Task: estimate the r2SCAN0 result for cubic CdF$_2$ (in the unit cell of CaF$_2$).
Answer: calculated band gap E$_g$ 6.3 eV
In experiments on unstrained CdF2 (Fm-3m), the optical gap is 8.0 eV (reflection spectroscopy).

Q: What does GGA-PBEsol give for NbAlC2 in P3m1?
A: The arithmetic mean of the Voigt and Reuss shear moduli is 69.34 GPa, the E$_{VRH}$ is 185.6 GPa, the second-order elastic constant C$_{11}$ is 292.4 GPa, the second-order elastic constant C$_{12}$ is 202.1 GPa, the second-order elastic constant C$_{13}$ is 130.9 GPa and the second-order elastic constant C$_{33}$ is 238.9 GPa.

Task: estimate the r²SCAN result for LiNbIrIn in F-43m.
Answer: modulus of rigidity (G) 76 GPa and modulus of elasticity in tension 198 GPa

Task: estimate the PET-MAD-S 1.6 (machine-learned potential) result for rhombohedral ordered Mg$_{0.5}$Zn$_{0.5}$O in R3m (biaxial ε$_∥$ = -1.6%, (0001) plane).
Answer: energy difference ΔE with respect to the unstrained lattice 4.858 meV per atom and average in-plane normal stress (+ tensile, − compressive) -4.268 GPa

Task: estimate the r²SCAN result for monoclinic KTlAl$_2$Te$_4$ in Cc.
Answer: formation energy from the elements -0.8 eV per atom

Q: What does r2SCAN+U give for rhombohedral CoFe$_4$GaO$_8$ in R3m?
A: The density is 5.31 g/cm^3 and the formation energy with respect to competing phases is 34 meV per atom.

Task: estimate the GGA-PBE result for the (110) surface of LaSO in Cmce (5.4 Å film).
Answer: average nearest-neighbour interatomic distance 2.166 angstrom, slab thickness between the outermost nuclei 4.537 angstrom and closest atom–atom distance 2.124 angstrom

Q: What does r²SCAN give for tetragonal Ti$_2$RuAl in P4/mmm?
A: The frequency of the lowest Γ-point optical mode (negative values denote imaginary frequencies) is 171.5 cm^-1, the ab-plane electron-phonon resistivity at room temperature is 43.04 μΩ·cm, the phonon-limited resistivity along the c axis at room temperature is 76.76 μΩ·cm, the λ is 0.513 and the electronic mean free path ℓ at room temperature is 2.806 nm.

Task: estimate the GGA-PBEsol result for trigonal CdAg$_2$S$_2$ in P-3m1.
Answer: arithmetic mean of the Voigt and Reuss shear moduli 10.71 GPa, E$_{VRH}$ 30.79 GPa, second-order elastic constant C$_{11}$ 91.40 GPa, second-order elastic constant C$_{12}$ 87.19 GPa, second-order elastic constant C$_{13}$ 69.11 GPa and second-order elastic constant C$_{33}$ 107.9 GPa

Task: estimate the GGA-PBEsol result for tetragonal PdCu$_4$Al$_2$ in I4/mmm.
Answer: volume 13 A^3/atom

Task: estimate the GGA-PBE result for cubic Mg$_2$Si.
Answer: K$_0$ 54 GPa
In the lab, Mg2Si (Fm-3m) shows a bulk modulus of 55 GPa.

Q: What does r2SCAN+rVV10 give for rhombohedral Rb$_2$KTlCl$_4$ in R3m?
A: The frequency of the lowest Γ-point optical mode is 46 cm^-1, the highest optical phonon frequency for q → 0 including the nonanalytic term is 190 cm^-1 and the mean wavenumber of the polar vibrational modes is 71 cm^-1.